First-principles data

r2SCAN with HSE06 band edges gives a magnesium antisite on the gallium site in tetragonal MgGa2O4 (#91) (site 4b at 0.5 0.24 0, in the growth that favours it most) a defect formation energy of the +1 charge state for E_F at the valence band edge of 1.39 eV, a defect formation energy of the 0 charge state for E_F at the valence band edge of 1.41 eV and a defect formation energy of the -1 charge state for E_F at the valence band edge of 2.85 eV.
r2SCAN+rVV10 predicts that amorphous Al47Hf20Zr19Si14 oxide (remark: a learned potential made the glass) has a harmonic c_V at 500 K of 0.600 J/(g K) and a harmonic c_V at 600 K of 0.628 J/(g K).
PET-OMat-S (machine-learned potential) gives cubic IrRh7 (#225) a Voigt–Reuss–Hill shear modulus of 150.8 GPa, an isotropic Young's modulus in the Voigt–Reuss–Hill (VRH) scheme of 377.9 GPa, an elastic modulus C11 of 409.1 GPa, an elastic modulus C12 of 178.1 GPa, an elastic modulus C44 of 180.2 GPa and a ν_H of 0.253.
r²SCAN gives tetragonal Y2RuIn8 (#123) a real part of the dielectric constant at a wavelength of 633 nm of -5.7 and an imaginary part of the dielectric constant at a wavelength of 633 nm of 28.
r2SCAN+U gives trigonal BaZnMnF6 (#149) a formation energy of -3.2 eV atom⁻¹.
revPBE+D3 gives monoclinic Bi7O5F11 (#5) a computed energy gap of 4.0 eV. As measured, it has a band gap of 4.05 eV (UV-vis diffuse reflectance).
r²SCAN gives tetragonal HfCuSi (#139) a 5d-projected electron count per Hf site in the occupied bands of 3.3, a normalized first moment of the occupied Hf 5d projected density of states about E_F of -2.37 eV, a 3d-projected electron count per Cu site in the occupied bands of 9.7, a normalized first moment of the occupied Cu 3d projected density of states about E_F of -3.68 eV, a 3p-projected electron count per Si site in the occupied bands of 3.2 and a normalized first moment of the occupied Si 3p projected density of states about E_F of -3.53 eV.
GGA-PBEsol predicts that rhombohedral CoCN2 (#166) has a DOS within ~0.4 eV of E_F of 0.494 states/eV per atom and a highest Gamma-point phonon wavenumber of the calculated cell of 1907 cm⁻¹.
r2SCAN + spin-orbit coupling predicts that orthorhombic Ca5Al2Sb6 (#55) (remark: The undoped crystal's own electrons and holes change the coefficient by 10 μV/K or more up to 10¹⁹ per cm³ at 600 K and up to 10²⁰ at 900 K, and the second set's often at heavier doping and lower temperature too. Those values hang on the gap, and on giving electrons and holes the same relaxation time. r2SCAN usually makes a gap too narrow. HSE06 gives these bands a gap of 0.55 eV) has an intrinsic c-axis conductivity per unit relaxation time (σ_c/τ) at room temperature of 0.011 ×10¹⁸ per Ω m s, an intrinsic c-axis conductivity per unit relaxation time (σ_c/τ) at T = 600 K of 0.69 ×10¹⁸ per Ω m s and an intrinsic c-axis conductivity per unit relaxation time (σ_c/τ) at T = 900 K of 3.2 ×10¹⁸ per Ω m s.
r2SCAN+U+rVV10 predicts that monoclinic Cu2PdF8 (#12) has a Bader partial charge averaged over Cu sites of 1.46 e, a Bader partial charge averaged over Pd sites of 1.91 e and a Bader partial charge averaged over F sites of -0.61 e.
r2SCAN with HSE06 band edges predicts that nickel replacing tantalum in trigonal Ba3CdTa2O9 (#164) (in the growth that favours it most) has a defect formation energy of the +1 charge state for E_F at the valence band edge of 0.61 eV, a defect formation energy of the -1 charge state for E_F at the valence band edge of 3.01 eV, a defect formation energy of the -2 charge state for E_F at the valence band edge of 5.52 eV and a defect formation energy of the -3 charge state for E_F at the valence band edge of 8.14 eV.
r2SCAN+rVV10 gives trigonal Ga2SbAs3 (#144) a magnetization M of 0.0 μB/atom.